{"compound": "ordered Mg0.8Zn0.2Se", "space_group": "No. 160", "method": "r2SCAN and r2SCAN+rVV10", "no": 2.164, "n (E ∥ c)": 2.132}
{"compound": "CoSn2", "space_group": "No. 140", "method": "DFT-r2SCAN", "Co-site μ_spin magnitude (incl. SOC) [μ_B]": 0.59}
{"compound": "α-quartz O2Si", "system": "germanium substituting for silicon complexed with hafnium substituting for silicon", "method": "PBE0", "E_bind for (Ge_Si-Hf_Si)^0 formed from Ge_Si^0 + Hf_Si^0 (isolated defects minus complex) [eV]": -0.06}
{"compound": "AuInTe2", "space_group": "No. 166", "method": "r2SCAN+rVV10", "heat of formation [eV atom⁻¹]": -0.19}
{"compound": "AsLiSSe", "space_group": "No. 6", "method": "DFT-r2SCAN", "effective hole mass along a direction tilted 2° from the normal to the b–c plane [m0]": 0.16, "effective mass of holes in the b direction [m0]": 0.29, "effective hole mass along a direction tilted 2° from the c axis [m0]": 13}
{"compound": "Cd2ClP3", "space_group": "No. 15", "method": "DFT-r2SCAN", "average longitudinal optical (LO) phonon energy [meV]": 18}
{"compound": "Tm2S3", "space_group": "R-3c", "method": "DFT-r2SCAN", "average longitudinal optical (LO) phonon energy [meV]": 38}
{"compound": "In5PtY3", "space_group": "No. 189", "method": "DFT-r2SCAN", "PDOS(EF) of yttrium 4d orbitals per eV per atom of Y": 0.49, "PDOS(EF) of platinum 5d orbitals per eV per atom of Pt": 0.073, "PDOS(EF) of indium 5s orbitals per eV per atom of In": 0.016, "PDOS(EF) of indium 5p orbitals per eV per atom of In": 0.13}
{"compound": "LaPd9Sn2", "space_group": "P4/mmm", "method": "DFT-r2SCAN", "worst-axis ρ0λ [×10⁻¹⁶ Ω m²]": 43.7}
{"compound": "AlRh7", "space_group": "No. 225", "system": "neutral aluminum vacancy defect, 32-atom supercell", "method": "DFT-r2SCAN", "mean radial displacement of the defect's first coordination shell (positive outward) [angstrom]": -0.021, "maximum displacement of a host atom from its unrelaxed position [angstrom]": 0.021}
{"compound": "fluorite O2Th", "system": "P = 12 GPa", "method": "SCAN", "theoretical energy band gap [eV]": 4.93, "measured": "O2Th (fluorite (cubic), Fm-3m) at ambient pressure: band gap 5.4 eV (single crystal, spectroscopic ellipsometry)"}
{"compound": "H3In2O9P3", "space_group": "No. 176", "method": "DFT-r2SCAN", "bulk modulus (K) [GPa]": 17.5}
{"compound": "CePm3Rb4S8", "space_group": "No. 166", "method": "r2SCAN+rVV10", "heat of formation [eV atom⁻¹]": -2.14}
{"compound": "CuNi6Rh5", "space_group": "No. 65", "method": "DFT-r2SCAN", "ħω_p [eV]": 5.00, "Fermi-surface rms average of vF [×10⁵ m/s]": 3.84, "bulk resistivity × electron mean free path [×10⁻¹⁶ Ω m²]": 9.76, "min. plasma freq. [eV]": 4.56, "maximum plasma frequency [eV]": 5.28, "ρλ along the most favorable axis [×10⁻¹⁶ Ω m²]": 9.02}
{"compound": "As2EuIO4", "space_group": "No. 123", "method": "PBEsol+U+SOC", "DOS near EF (about ±0.2 eV) [states/eV per atom]": 0.165, "maximum local spin moment [μ_B]": 5.922, "largest magnitude of the atomic orbital moment μL [μ_B]": 0.690}
{"compound": "Ga2NiPd8", "space_group": "No. 12", "method": "DFT-r2SCAN", "V/N [Å3/atom]": 14.5}